compound & symmetry & case & method & result & measured \\
\hline
NaCdVO4 & Cmcm & - & r2SCAN & electrons per atom (filled shells, Cd 4d) 9.9; band centre from the valence band top (filled shells, Cd 4d) -6.18 eV; electrons per atom (filled shells, V 3d) 3.0; band centre from the valence band top (filled shells, V 3d) -3.07 eV; electrons per atom (filled shells, O 2p) 5.0; band centre from the valence band top (filled shells, O 2p) -2.11 eV & - \\
LiClO4 & Pnma & - & optB88-vdW & volume 12 Å³ per atom & volume 11.91 Å³/atom (173 K, diffraction) \\
Hf2ZrNiPd3As4 & Pm & - & r2SCAN & electrons per atom (filled shells, Pd 4d) 9.2; band centre from the Fermi level (filled shells, Pd 4d) -3.93 eV; electrons per atom (filled shells, As 4s) 1.5; band centre from the Fermi level (filled shells, As 4s) -12.16 eV; electrons per atom (filled shells, As 4p) 3.7; band centre from the Fermi level (filled shells, As 4p) -4.29 eV & - \\
MnIrCuGa & F$\bar{4}$3m, no. 216 & Mössbauer hyperfine parameters of 193Ir & r2SCAN & isomer shift against Ir metal (Ir) 0.51 mm/s & - \\
Cu$_{3}$PdNi$_{4}$ & R$\bar{3}$m, no. 166 & - & r2SCAN & density 9.632 g/cm³; mean distance to the nearest neighbour 2.524 Å; lattice constant a 5.048 Å; lattice constant c 12.47 Å; mean distance from Pd to its 12 nearest neighbours 2.531 Å; mean distance from Cu to its 12 nearest neighbours 2.531 Å & - \\
YWN$_{3}$ & Ama2, no. 40 & - & r2SCAN & highest polar longitudinal frequency 1000 cm-1 & - \\
TaNi$_{7}$P$_{2}$ & I4/mmm, no. 139 & - & r2SCAN & shear modulus 67.5 GPa; Young's modulus 183 GPa; Poisson ratio 0.36; density 9.16 g/cm³; hydrostatic bulk modulus 215 GPa; universal anisotropy index 0.62 & - \\
CaYAg$_{2}$ & P4/mmm, no. 123 & - & r2SCAN & permittivity at 633 nm (ε1) -2.8; permittivity at 633 nm (ε2) 5.2 & - \\
RbICl$_{4}$ & I4/mcm, no. 140 & - & r2SCAN+rVV10 & mean Bader basin volume (Rb) 26.5 Å³; mean Bader basin volume (I) 28.0 Å³; mean Bader basin volume (Cl) 33.5 Å³ & - \\
V$_{2}$RhPt & Cmmm, no. 65 & - & r2SCAN & states at Fermi level with spin-orbit coupling 0.83 per eV per atom; cohesive energy with spin-orbit coupling 5.44 eV/atom & - \\
Cmce LaOS(110) deposited on R3m Sb$_{2}$TeSe$_{2}$(0001) & - & - & r2SCAN+rVV10 & work of separation 0.37 J/m²; shortest distance across 3.17 Å & - \\
K3PdIn2O6 & C2/m & - & r2SCAN shifted to the HSE06 gap & refractive index at long wavelengths 2.03; electronic permittivity 4.14; refractive index at 589 nm 2.13; birefringence at long wavelengths 0.171; birefringence at 589 nm 0.214; onset of direct absorption at 1 per μm 2.61 eV & - \\
Sr2PaScBi4 & P2/m & - & r2SCAN+rVV10 & energy above hull 19 meV/atom; cohesive energy 3.98 eV/atom; density 7.94 g/cm³; formation energy with spin-orbit coupling -0.843 eV/atom & - \\
Zn$_{4}$InGaO$_{7}$ & P6$_{3}$/mmc, no. 194 & Zn$_\text{i}$ migration, ion charge: 2, path: the easiest & r2SCAN on a learned potential's paths & migration barrier 0.86 eV & - \\
CaAg$_{6}$Au$_{6}$ & Immm, no. 71 & - & r2SCAN & unscreened plasma energy of free electrons 6.02 eV; least unscreened plasma energy over polarisations 5.77 eV; plasmonic quality −ε1/ε2 at 633 nm 2.0; sunlight absorbed by an opaque piece 24 %; daylight through a 10 nm film 48 %; width of hyperbolic range 0.00 eV & - \\
EuPdSb & Pnma & - & r2SCAN & quadrupole coupling size (Pd) 59.2 MHz; highest NQR line (Pd) 17.2 MHz; field gradient Vzz (Sb) 9.18 ×10²¹ V/m²; field gradient's asymmetry (Sb) 0.37; quadrupole coupling size (Sb) 121 MHz; highest NQR line (Sb) 35.2 MHz & - \\
LaGe$_{5}$ & Immm, no. 71 & - & HSE06 & lowest optical phonon at the zone centre (negative if imaginary) 79.18 cm⁻¹ & - \\
SrPbBr$_{4}$ & P2/m, no. 10 & - & r2SCAN shifted to the HSE06 gap with spin–orbit coupling & refractive index at 589 nm (along a) 2.01; refractive index at 589 nm (along c) 2.11; refractive index at 589 nm (along b) 2.12 & - \\
wurtzite GaN & - & - & r2SCAN+rVV10 & bulk modulus 201 GPa & bulk modulus 210 GPa (wurtzite, Brillouin scattering) \\
NdCo2As2 & I4/mmm & - & r2SCAN & bulk modulus 116 GPa & - \\
BaLaNiS3 & Cmcm & - & r2SCAN+rVV10 & Curie Weiss temperature -3.3 K & - \\
(0 0 1)-oriented Ba$_{3}$Cu$_{2}$Ag$_{4}$ surface & C2/m, no. 12 & Ag-terminated, with Ba beneath & r2SCAN & work function 2.7 eV & - \\
RbPtSi & Cmce, no. 64 & - & r2SCAN & absorption of a small sphere in water (400 to 700 nm) 27 μm²/μm³; absorption of a small sphere in water (700 to 1350 nm) 4.6 μm²/μm³ & - \\
CuAl2-type Ta$_{2}$Ni & I4/mcm, no. 140 & Ni 2p XPS peak, reference: NiAl, in space group 221 & r2SCAN & binding energy from the Fermi level 853.25 eV; binding energy shift 0.45 eV; initial state part of the shift 0.69 eV; screening part of the shift -0.24 eV & - \\